## Ta2AlB2 (Pmmn, no. 59)
r2SCAN results
net spin moment: 0.00 μ_B/atom

## non-crystalline AsSbPTe (atomic ratio As:Sb:P:Te = 19:10:15:56)
r2SCAN results
remark: a learned potential made the glass
DC dielectric constant: 28.877

## orthorhombic yttrium tungstate (Pbcn, no. 60), Mg substituting for Y (Mg_Y)
r2SCAN with HSE06 band edges results
remark: further charges may be stable
zero-phonon energy for electron capture at a centre of charge 0: 4.50 eV
structural relaxation energy after a defect of charge 0 captures an electron: 1.08 eV
average phonon energy for electron capture in charge state 0: 76 meV
classical barrier for electron capture by multiphonon emission at a center of charge 0: 2.71 eV
vertical emission energy for radiative electron capture by the 0 state: 3.42 eV
PL band width W(300 K) for electron capture by the 0 state: 0.71 eV

## AgBiZnF6 (P-31c, no. 163)
r2SCAN results
bulk elastic modulus: 47 GPa

## Nb4Cu3 (P6/mmm, no. 191)
PBEsol results
lowest Γ-point phonon frequency excluding acoustic modes (imaginary reported as negative): 107.5 cm⁻¹
phonon-induced electrical resistivity parallel to the basal plane at 300 K: 67.63 uOhm cm
phonon-induced electrical resistivity in the c direction at 300 K: 23.83 uOhm cm
EPC constant λ: 0.700
300 K electron mean free path: 3.010 nm

## Ti8FeAu3 (P4/mmm)
r2SCAN results
L*: 82
a* (CIELAB colour): -1
b* coordinate in CIELAB colour space: 3
CIELAB chroma C*: 3

## Hf2S (P63/mmc)
r2SCAN results
bulk elastic modulus: 143 GPa

## ThNi2Si2 (I4/mmm)
r2SCAN results
per-atom electron population of the occupied Th(6d) states: 3.0
Th 6d-band center vs. EF (occupied states): -3.05 eV
per-atom electron population of the occupied Th(5f) states: 0.5
Th 5f-band center vs. EF (occupied states): -2.17 eV
per-atom electron population of the occupied Ni(3d) states: 8.9
Ni 3d-band center vs. EF (occupied states): -2.22 eV

## D024 HfPt3 (P63/mmc)
r2SCAN results
abs. cross section per particle volume (small sphere in water, 400–700 nm): 7.4 μm²/μm³
abs. cross section per particle volume (small sphere in water, 700–1350 nm): 2.3 μm²/μm³

## Fe3Ni2 (Immm)
r2SCAN results
Im ε_inter at ħω = 3 eV: 16
Im ε_inter at ħω = 5 eV: 5.6

## MnGaTeO6 (C2/c, no. 15)
r2SCAN+U results
one-dimensional rms displacement of Mn atoms at 0 K: 0.038 Å
one-dimensional rms displacement of Ga atoms at 0 K: 0.037 Å
one-dimensional rms displacement of Te atoms at 0 K: 0.028 Å
one-dimensional rms displacement of O atoms at 0 K: 0.052 Å

## matlockite (lead chlorofluoride) (P4/nmm, no. 129), p-type transport
r2SCAN+SOC results
Seebeck coefficient at 900 K and a carrier concentration of 1e+18 cm⁻³: 816 μV K⁻¹
Seebeck coefficient at 900 K and a carrier concentration of 1e+19 cm⁻³: 618 μV K⁻¹
Seebeck coefficient at 900 K and a carrier concentration of 1e+20 cm⁻³: 419 μV K⁻¹
Seebeck coefficient at 900 K and a carrier concentration of 1e+21 cm⁻³: 225 μV K⁻¹

## CaGeF6 (Fm-3m), at 4 GPa
r2SCAN results
lowest Γ-point phonon frequency excluding acoustic modes (imaginary reported as negative): -81.34 cm⁻¹
⟨ε∞⟩: 1.864
long-wavelength index of refraction (isotropic average): 1.365
birefringence (ne − no): 0.000

## In2AmTe4 (Cccm, no. 66)
r2SCAN+rVV10 results
mean Bader effective charge QB of In: 0.81 e
mean Bader effective charge QB of Am: 1.38 e
mean Bader effective charge QB of Te: -0.75 e

## NaCdZn2F7 (Imma, no. 74)
r2SCAN results
average QTAIM atomic volume of Na: 8.5 Å³
average QTAIM atomic volume of Cd: 14.2 Å³
average QTAIM atomic volume of Zn: 8.7 Å³
average QTAIM atomic volume of F: 13.8 Å³

## MgPrPtIn3 (Pmma, no. 51)
r2SCAN results
net spin moment: 0.41 μ_B/atom

## CaCuScSeS2 (Cmcm)
r2SCAN+SOC results
remark: The undoped crystal's own electrons and holes change the coefficient by 10 μV/K or more up to 10¹⁸ per cm³ at 900 K, and the second set's often at heavier doping and lower temperature too. Those values hang on the gap, and on giving electrons and holes the same relaxation time. r2SCAN usually makes a gap too narrow. HSE06 gives these bands a gap of 1.64 eV
600 K conductivity-to-relaxation-time ratio (undoped): 0.00042 ×10¹⁸ per Ω m s
900 K conductivity-to-relaxation-time ratio (undoped): 0.020 ×10¹⁸ per Ω m s

## CaZn2Cl6 (C2/m)
HSE06 results
computed minimum direct energy gap: 5.65 eV
computed band gap in the presence of spin-orbit coupling: 5.58 eV

## C20H42S2 (P-1)
r2SCAN+rVV10 results
E_hull: 37 meV/atom
atomization energy per atom: 4.21 eV atom⁻¹
density ρ: 1.19 g cm⁻³

## LiMgGa3SiTe2Se6 (P1, no. 1)
derived from HSE06, and from the study of doping limits (r2SCAN+rVV10, against HSE06's band edges) results
width of the Fermi-level window between the doping limits: 0.43 eV

## Ta2Ga3 (P-1, no. 2)
PET-MAD-S 1.6 (machine-learned potential) results
ΔEf: -0.20 eV atom⁻¹

## CsTlHgS2 (P2/c, no. 13)
r2SCAN+rVV10 results
m* of holes at 15° from the normal to (100): 1.4 m₀
hole effective mass along [010]: 3.0 m₀
hole effective mass at 15° from the c axis: 3.5 m₀

## K4InO3 (P-1, no. 2)
r2SCAN results
first-neighbor distance r(In–O): 2.10 Å
first-neighbor distance r(K–O): 2.57 Å

## BaRhBiSb (Cmcm, no. 63)
r2SCAN+rVV10 results
electric field gradient Vzz at Ba: -1.64 ×10²¹ V/m²
Ba quadrupolar asymmetry parameter ηQ: 0.10
abs(CQ) for Ba: 9.34 MHz
highest Ba NQR frequency: 4.68 MHz
electric field gradient Vzz at Rh: -2.36 ×10²¹ V/m²
Rh quadrupolar asymmetry parameter ηQ: 0.77

## KCuTiSe2S (P21/m, no. 11)
HSE06 results
computed minimum direct energy gap: 0.70 eV
computed band gap in the presence of spin-orbit coupling: 0.59 eV
computed direct band gap with SOC: 0.69 eV

## amorphous Ti62N26Zn12
r2SCAN results
remark: a learned potential made the glass; some cells are partly ordered
harmonic heat capacity at 500 K: 0.562 J/g·K
harmonic heat capacity at 600 K: 0.574 J/g·K

## barium chromate(V) (C2, no. 5), (001) surface plane, top layer Ba, then 3 O, from the bulk band edges
HSE06 results
surface ionization potential: 3.60 eV

## CaZn2(BO3)2 (P-3, no. 147)
r2SCAN and r2SCAN+rVV10 results
ε∞: 3.07
ionic permittivity: 5.79
refr. index: 1.75
optical birefringence: 0.099
reflectivity below the band gap: 0.075
αel: 12.5 Å³ per formula unit

## CsNdS2 (P63/mmc, no. 194), neutral S-site vacancy (V_S)
r2SCAN+rVV10 results
remark: 4f moments left out
change in total cell magnetization due to one vacancy: 0.98 μB

## luzonite Cu3AsS4, +3% axial strain in the [100] direction
HSE03 results
remark: doubtful
computed E_gap: 0.91 eV
expt.: unstrained Cu3AsS4 (I-42m): band gap = 1.2 eV

## ZrVSn (I4/mmm, no. 139)
PBEsol results
DOS near EF (about ±0.2 eV): 0.638 states/eV per atom
Hill shear modulus: 49.79 GPa
aggregate Young's modulus Y (VRH): 132.9 GPa
elastic stiffness coefficient c11: 152.0 GPa
elastic stiffness coefficient c12: 128.0 GPa
elastic stiffness coefficient c13: 109.5 GPa

## LiAgNpO5 (C2/c, no. 15)
r2SCAN results
E(VB) − E(VB−1) in the spin channel of the valence-band maximum: 0.16 eV